Computed values

At the r²SCAN with HSE06 band edges level, the O self-interstitial (Oᵢ) in monoclinic BaSn₂O₃ in C2/c (growth conditions most conducive to defect formation) (remark: further charges may be stable) shows a formation energy with Fermi level in mid gap of 0.99 eV. According to DFT-HSE06, the (11-20) surface of K3LaBr6 in R-3 (8.2 Å film) has a surface electron affinity of 1.63 eV. According to r²SCAN+rVV10, C2/c Bi₂Ti₄O₁₁ (100) deposited on R3̄m Bi₂GeTe₄ (0001) has a work of separation of 0.171 J/m², a shortest distance across of 3.20 Å and an interface dipole of 0.187 eV. According to DFT-PBEsol, Al substituting for B in Sc2Rh5B2Si in P4/mbm (1 in 8) has a density of states within about 0.4 eV of the Fermi level of 0.284 states/eV per atom. According to r²SCAN+rVV10, tetragonal CaIn₂Sb in I4̄m2 has an absorption of a small sphere in water (400 to 700 nm) of 12 μm²/μm³ and an absorption of a small sphere in water (700 to 1350 nm) of 3.7 μm²/μm³. At the r²SCAN+U level, tetragonal Sr₂MnAsO₆ in I4/m shows a mean electron effective mass of 0.82 electron masses. According to DFT-r2SCAN, Hg2SO4 in P2/c has a formation energy of -1.05 eV per atom. Experiment gives it a formation enthalpy of -743.1 kJ/mol (monoclinic, 298 K). According to DFT-r2SCAN, Pd5Au in C2/m (remark: metallic, and in good metals electrons carry most of the heat) has a bulk over shear modulus of 3.66, a longitudinal sound speed of 4.30 km/s, a transverse sound speed of 1.93 km/s, a mean sound speed of 2.17 km/s, a Debye temperature of 260 K and a minimum lattice thermal conductivity of 0.73 W/(m K). According to DFT-r2SCAN, tetragonal BaSrRuO₄ in I4mm has an absorption of a small sphere in water (400 to 700 nm) of 6.9 μm²/μm³ and an absorption of a small sphere in water (700 to 1350 nm) of 12 μm²/μm³. According to DFT-r2SCAN, tetragonal ZnCr₅S₈ in I4̄m2 (at a temperature of 300 K) has a frequency below which heat is carried in 100 nm grains (50%) of 79 cm-1 and a frequency below which heat is carried in 100 nm grains (90%) of 194 cm-1. According to r²SCAN with HSE06 band edges, a N vacancy defect (Vac_N) in monoclinic SrMgP₃O₂N₅ in P2₁/c (4e Wyckoff site, (x, y, z) = (0.32, 0.02, 0.7)) (remark: further charges may be stable) has an emission width at 300 K (hole capture at charge 0) of 0.78 eV. At the r²SCAN with HSE06 band edges level, Cl on O's site in CaGeO3 perovskite in Pnma (site 4c at 0.49 0.25 0.57, in the growth that favours it most) (remark: further charges may be stable) shows a formation energy with Fermi level at valence band top (charge 0) of 4.50 eV. At the DFT-r2SCAN level, monoclinic Ce₂UNpN₄ in P2/m shows an electrons per atom (filled shells, N 2p) of 3.8 and a band centre from the Fermi level (filled shells, N 2p) of -3.54 eV. According to DFT-r2SCAN, cubic TiTcCoSn in F4̄3m has a sizes of spin moments (with spin-orbit coupling, Co) of 0.51 μB. According to r²SCAN+rVV10, arsenolite (As₄O₆) in Fd3̄m has a field gradient Vzz (As) of -28.9 ×10²¹ V/m², a field gradient's asymmetry (As) of 0.00, a quadrupole coupling size (As) of 217 MHz, a highest NQR line (As) of 109 MHz, a field gradient Vzz (O) of 12.3 ×10²¹ V/m² and a field gradient's asymmetry (O) of 0.72. At the DFT-r2SCAN level, monoclinic Sr₄Ga₂O₇ in P2₁/c shows a net magnetic moment of 0.00 μB per atom. According to DFT-PBEsol, orthorhombic Hf₅MoCu₂ in Fmmm (remark: doubtful: the cells may differ in a second way, such as a distortion that only some of them made, so their differences needn't come from the stated change) has a lattice constant a of 6.278 Å, a lattice constant b of 6.827 Å, a lattice constant c of 13.33 Å and a mean distance to the nearest neighbour of 2.828 Å. According to r²SCAN+rVV10 with HSE06 band edges, interstitial Al in Sr3Al2As4 in C2/c (in the growth that favours it most) has a formation energy with Fermi level at valence band top (charge +3) of 0.06 eV, a formation energy with Fermi level at valence band top (charge +2) of 0.85 eV, a formation energy with Fermi level at valence band top (charge +1) of 1.77 eV, a formation energy with Fermi level at valence band top (charge 0) of 2.98 eV, a formation energy with Fermi level at valence band top (charge -2) of 5.76 eV and a formation energy with Fermi level at valence band top (charge -3) of 7.68 eV. At the DFT-HSE06 level, a complex of an O vacancy defect and a substitutional Sn impurity at the In site (Vac_O–Sn_In) in bixbyite In₂O₃ in Ia3̄ shows a metastable transition level above valence band (+3/+2) of 2.19 eV, a metastable transition level below conduction band (+3/+2) of 0.41 eV, a metastable transition level above valence band (+2/+1) of 2.05 eV and a metastable transition level below conduction band (+2/+1) of 0.56 eV. According to SevenNet-l3i5 (machine-learned potential), CdInNO in Pmc21 has a lowest optical phonon at the zone centre (negative if imaginary) of 65.26 cm⁻¹. According to r²SCAN+rVV10, F4̄3m ScAuSn (110) deposited on I4̄2d AgAlSe₂ (101) has a work of separation of 1.43 J/m², a shortest distance across of 2.52 Å and an interface dipole of -0.40 eV. At the DFT-r2SCAN level, monoclinic RbGdP₄O₁₂ in P2₁/c shows a mean Bader basin volume (Rb) of 27.1 Å³, a mean Bader basin volume (Gd) of 14.0 Å³, a mean Bader basin volume (P) of 2.9 Å³ and a mean Bader basin volume (O) of 15.8 Å³. According to DFT-r2SCAN, PdGa in P213 has a permittivity at 633 nm (ε1) of 5.9 and a permittivity at 633 nm (ε2) of 27. At the DFT (LDA) level, wurtzite BP in P6₃mc (-0.8% [0001] uniaxial strain) shows a volume of 11.2 Å³ per atom. In the lab, unstrained BP (F-43m) shows a volume of 11.77 Å³/atom (diffraction).